Measured properties

formula, source, unit cell volume
"CdNi3C (Pm-3m, 5 atoms per cell, powder)", measured, "56.62 Å³, or 11.32 Å³ per atom"
"Ba3Cu4SbS6O (Pnma, Z = 4, 293 K, diffraction)", measured, "1370 Å³, or 22.84 Å³ per atom"
"C21H21NO (P1, Z = 1, 293 K, diffraction)", measured, "424.2 Å³, or 9.64 Å³ per atom"
"Ca2Pb (Pnma, 12 atoms per cell, cell quoted from ICSD entry 58920)", measured, "397.1 Å³, or 33.09 Å³ per atom"
"LaSi3Ir (I4mm, Z = 2, diffraction)", measured, "179.9 Å³, or 17.99 Å³ per atom"
"Hf3N4 (I-43d, 28 atoms per cell, diffraction)", measured, "300.9 Å³, or 10.75 Å³ per atom"
"Mg2Tl (Fe2P type, P-62m, 9 atoms per cell, powder, Guinier X-ray diffraction)", measured, "208.2 Å³, or 23.13 Å³ per atom"
"TiPo (P63/mmc, Z = 2)", measured, "90.66 Å³, or 22.66 Å³ per atom"
"LaGe (Pnma, 8 atoms per cell)", measured, "214.5 Å³, or 26.81 Å³ per atom"
"BiCuSeO (tetragonal layered, LaFeAsO-type, P4/nmm, Z = 2, 298 K, powder XRD)", measured, "137.8 Å³, or 17.22 Å³ per atom"
"OsOF5 (Pna21, Z = 4, 133 K, diffraction)", measured, "386.1 Å³, or 13.79 Å³ per atom"
"C10H10ClNO (P21, 46 atoms per cell, 150 K, diffraction)", measured, "461.7 Å³, or 10.04 Å³ per atom"